DFT results

Crystal  Space group  Case  observed  Theory  Remark  Calculated energy band gap [eV]
MnB₄  #58  -0.75% axial strain in the [001] direction  -  r2SCAN meta-GGA  -  0.00
Y₂FeZnC  #123  +3.6% axial strain in the [110] direction  -  HSE12s  -  0.00
La₂ScNi₂PtC₄  #14  -  -  r2SCAN meta-GGA  -  0.00
ordered MgSe₀.₈Te₀.₂  #87  -  -  QSGW  -  3.04
ScVCo₂Sb₂  #31  -  -  HSE06 hybrid DFT  -  1.16
Li2EuSi  Pmmn  -  -  HSE06 hybrid DFT  -  0.00
LiBGeO₄  #82  -  -  GW (G₀W₀@PBE)  -  7.52
Al₂TaNbO₈  #71  -  -  r2SCAN+D3(BJ)-ATM  -  2.08
NaRa2IrO6  Fm-3m  -  -  r2SCAN meta-GGA  -  0.00
Cu₄Zn₂SiGeSe₅S₃  #1  -  -  GW (G₀W₀@HSE06)  -  1.78
Rb2WBr2F4  I4/mmm  -  -  r2SCAN+U+rVV10  -  2.68
DyCuGe  #186  -  -  r2SCAN meta-GGA  4f levels left out  0.00
Ir₂Sn₂SeS  #7  (2+2) SL  -  r2SCAN+SOC  -  0.50
PbZrO4  I41/a  -  -  HSE06 hybrid DFT  -  2.97
Ag₂SiP₂  #122  -  -  HSE06 hybrid DFT  -  0.63
wurtzite-derived Mg₂SbN₃  #36  -  -  HSE06 hybrid DFT  -  2.70
Sr₇PbTi₁₂O₃₂  #8  -  -  HSE06 hybrid DFT  -  3.66
C₆H₂B₂Cl₂Se₄  #2  P = 2 GPa  -  DD-RSH-CAM  -  4.70
VSe  #194  (10-10) in-plane biaxial strain of +1.2%  -  HISS  not the ground state  2.40
LiFeBr₂I₂  #5  (001) in-plane biaxial strain of +1.5%  -  HSEsol  -  2.61
Zr₂Ni₉Cu  #123  -  -  r2SCAN meta-GGA  -  0.00
ordered Mg₀.₂₅Zn₀.₇₅O  #8  -  Mg0.25Zn0.75O (alloy, wurtzite, P63mc): band gap = 3.8 eV (film, 300 K, optical absorption)  DD-r2SCANH with spin-orbit coupling  -  4.21
K₄Cu₃CdF₁₂  #229  -  -  HSE06 hybrid DFT  -  2.34
LaNiO2  P4/mmm  -  -  MN15-L  -  0.00